Computed values

[BLYP] karrooite (MgTi2O5) in Cmcm, No. 63: formation enthalpy = -3.17 eV per atom [experiment: formation enthalpy -2509 kJ/mol (298 K, NIST-JANAF thermochemical tables)]
[PBEsol + SOC] TiW3 in Immm: plasma frequency along the a axis = 6.2 eV, plasma frequency along the b axis = 5.5 eV, plasma frequency ωp along c = 4.6 eV
[r2SCAN+rVV10 with HSE06 band edges] ordered Cd0.5Zn0.5Te in I-42d, No. 122, V(Cd) center: number of unpaired spins in charge state -1 = 1, number of unpaired spins in charge state -2 = 0.00
[r2SCAN+rVV10] a-Al0.58La0.29Ta0.13O1.63 (remark: a learned potential made the glass): mass density (ρ) = 5.144 g/cm^3, E-modulus = 112.408 GPa, mean number of nearest neighbours around a cation = 5.452, mean bond length ⟨d⟩ = 2.098 Å, energy of formation from the elements = -3.382 eV per atom
[DFT (r2SCAN)] YCu6O8I in Fm-3m: calculated density = 6.10 g/cm^3, E_hull (compound itself excluded from the hull) = -3 meV/atom, cohesive energy Ec = 4.44 eV per atom, density of states at the Fermi energy = 0.21 per eV per atom
[DFT (r2SCAN)] barium palladium oxide BaPdO3 in P63mc, No. 186, -1.2% strain applied along the [11-20] axis: volume per atom = 15.0 A^3/atom
[DFT (r2SCAN)] ordered Zr0.5Ti1.5Mn in P4/mmm, No. 123: reflectance trough wavelength = 450 nm, reflectivity at the bottom of the spectral dip = 53 %
[DFT (r2SCAN)] ordered Mg0.75Zn0.25Ga in C2/m, No. 12: unscreened free-carrier plasma energy ħω_p = 7.34 eV, smallest principal Drude plasma energy ħω_p = 6.18 eV, lowest plasmon frequency = 13.11 eV, plasmonic FOM (−Re ε/Im ε) at 633 nm = 0.57, absorptance averaged over the solar spectrum in the opaque limit = 22 %, visible light transmission (VLT) through a 10 nm film = 11 %
[DFT (r2SCAN)] YZrAg6 in Pmm2: Y 4d partial density of states at the Fermi level per eV per Y atom = 0.77, Zr 4d partial density of states at the Fermi level per eV per Zr atom = 1.82, Ag 4d partial density of states at the Fermi level per eV per Ag atom = 0.051
[DFT (r2SCAN)] CaSbF5 in Cc: highest longitudinal-optic (LO) polar mode frequency = 557 1/cm
[DFT (r2SCAN)] D022 NbGa3: electric field gradient Vzz at Nb = -6.41 ×10²¹ V/m², quadrupole asymmetry parameter for niobium = 0.00, magnitude of the Nb quadrupole coupling constant = 49.6 MHz, highest pure quadrupole resonance frequency of niobium = 8.27 MHz
[r2SCAN + SOC] yttrium scandium oxide Y7ScO12 in C2/c, No. 15, n-type carriers: Seebeck coefficient S at T = 900 K and doping concentration 1e+18 cm⁻³ = -584 μV K⁻¹, Seebeck coefficient S at T = 900 K and doping concentration 1e+19 cm⁻³ = -386 μV K⁻¹, Seebeck coefficient S at T = 900 K and doping concentration 1e+20 cm⁻³ = -198 μV K⁻¹, Seebeck coefficient S at T = 900 K and doping concentration 1e+21 cm⁻³ = -54 μV K⁻¹
[r2SCAN+rVV10] barium sulfide Ba4S3 in R-3m, No. 166: K0 = 30 GPa
[hybrid DFT (HSE06)] ordered MoS0.5Se1.5, As(Se) center (site 2 of 3) in a sheet, 1 of 18 replaced (remark: doubtful: the k-mesh, or the interpolation on it, may be too coarse): calculated widest band gap in the vicinity of the Fermi level = 1.875 eV
[r2SCAN+rVV10] In6IrSe2S in P1, No. 1: In–S nearest-neighbor distance = 2.53 Å, In–Ir nearest-neighbor distance = 2.58 Å, In–Se nearest-neighbor distance = 2.70 Å
[DFT (r2SCAN)] yttrium copper sulfide YCu3S3 in R-3, No. 148: DOS effective mass md* of the conduction band = 2.1 m0, conduction-band effective DOS at 300 K = 7.6e+19 cm⁻³, spacing of the two lowest CBs = 0.24 eV, effective mass of a hole (m*h) = 0.70 m0, valence band DOS mass = 1.3 m0, effective density of states in the valence band at 300 K = 3.6e+19 cm⁻³
[r2SCAN+rVV10] amorphous Hf80Al20 oxynitride with 48% N (remark: a learned potential made the glass): 300 K min. thermal conductivity (Cahill-Pohl) = 0.94 W/m-K, high-T Cahill-Watson-Pohl minimum thermal conductivity = 1.1 W/m-K, longitudinal acoustic velocity = 4.98 km s⁻¹, S-wave velocity = 2.60 km s⁻¹
[DFT (r2SCAN)] Pd-Cu-Ag compound PdCu4Ag in F-43m, No. 216: volume-specific absorption cross-section σ_abs/V of a small sphere in H₂O (400–700 nm) = 17 μm²/μm³, volume-specific absorption cross-section σ_abs/V of a small sphere in H₂O (700–1350 nm) = 5.7 μm²/μm³
[DFT (r2SCAN)] Y-Th-Ru compound Y2ThRu3 in P-3m1, No. 164: Im ε_inter at ħω = 3 eV = 15, Im ε_inter at ħω = 5 eV = 11
[DFT (r2SCAN)] rubidium manganese ruthenium arsenide RbMnRuAs2 in I-4m2, No. 119: Im ε_inter at ħω = 3 eV = 7.7, Im ε_inter at ħω = 5 eV = 6.1
[r2SCANh] cerium bismuth oxide CeBi6O12 in P1, No. 1: volume per atom = 15.6 A^3/atom
[DFT (r2SCAN)] Ta4AuC2S in P-6m2: formation enthalpy = -0.66 eV per atom
[DFT (r2SCAN)] scandium tantalum nitride Sc2TaN3 in Pnma, No. 62: density of states at the Fermi level with spin-orbit coupling = 0.25 per eV per atom, cohesive energy including spin-orbit coupling = 6.87 eV per atom
[DFT (r2SCAN)] Ca2NpTcN5 in Cmc21: volume per atom = 13.7 A^3/atom
[r2SCAN+rVV10] Sb3SeBr4Cl3 in P3m1, No. 156, Mössbauer hyperfine parameters of 121Sb: Sb isomer shift relative to InSb = -9.55 mm/s, Mössbauer quadrupole coupling of antimony = 6.97 mm/s, electric field gradient Vzz at Sb = -15.9 ×10²¹ V/m², quadrupole asymmetry parameter for antimony = 0.05
[DFT (r2SCAN)] Cu3Al4 in R-3m, (11-20) surface, 4.2 Å film: mean nearest-neighbour distance = 2.535 Å, slab thickness d between the centres of the outermost atoms = 2.813 Å, shortest interatomic distance = 2.481 Å
[DFT (r2SCAN)] lanthanum titanium niobium oxide LaTiNbO6 in P-31c, No. 163: G = 55.7 GPa, E-modulus = 149 GPa, Poisson ratio = 0.33, calculated density = 5.13 g/cm^3, hydrostatic bulk modulus = 141 GPa, AU = 1.2
[DFT (r2SCAN)] calcium platinum zinc germanide Ca2Pt3ZnGe4 in P-4m2, No. 115: calculated density = 9.02 g/cm^3
[r2SCAN+rVV10] Tl3PaS4 in Cmmm: average net Bader charge per Tl atom = 0.61 e, average net Bader charge per Pa atom = 2.29 e, average net Bader charge per S atom = -1.03 e
[DFT (r2SCAN)] LiPtF6 in R-3: magnetic moment at the Pt site = 0.37 Bohr magnetons, magnetic moment at the F site = 0.08 Bohr magnetons
[rMS-RPBEl] VMoMnFeAl in R3m, Ga substituting for Al, 1 in 7: average DOS within approximately ±0.4 eV of the Fermi level = 0.571 states/eV per atom
[DFT (r2SCAN)] Al2(CN2)3 in R-3c, No. 167: mean Bader atomic volume of aluminum = 3.5 Å3, mean Bader atomic volume of carbon = 5.6 Å3, mean Bader atomic volume of nitrogen = 15.5 Å3